First-principles data

Compound & Symmetry & expt. & Theory & V/N [Å^3/atom] \\
\hline
rock-salt CsF & Fm$\bar{3}$m, no. 225 & volume 27.11 Å³/atom (diffraction) & DFT-PBE & 28.3 \\
F$_6$GeLi$_2$ & P$\bar{3}$1m, no. 162 & F6GeLi2 (P321): volume 10.48 Å³/atom (diffraction) & r2SCAN+D4 & 9.5 \\
L12 NbRu$_3$ & Pm$\bar{3}$m, no. 221 & - & DFT-PBE & 14.8 \\
Pd$_2$Tl$_3$Y$_{12}$ & I4/mmm, no. 139 & - & DFT-r2SCAN & 28.8 \\